Compound, Symmetry, experiment, Theory, Result
beta-beryllium monoxide, -, "BeO (P63mc): quadrupole coupling 0.0394 MHz (for Be, for ⁹Be, by nuclear magnetic resonance, on a single crystal)", r2SCAN, field gradient Vzz (Be) 0.177 ×10²¹ V/m²; field gradient's asymmetry (Be) 0.74; quadrupole coupling size (Be) 0.227 MHz; highest NQR line (Be) 0.123 MHz; field gradient Vzz (O) -1.00 ×10²¹ V/m²; field gradient's asymmetry (O) 0.77
MoMnGa, I4mm, -, r2SCAN, field gradient Vzz (Mo) -2.91 ×10²¹ V/m²; field gradient's asymmetry (Mo) 0.00; quadrupole coupling size (Mo) 1.55 MHz; highest NQR line (Mo) 0.465 MHz; field gradient Vzz (Mn) -0.84 ×10²¹ V/m²; field gradient's asymmetry (Mn) 0.00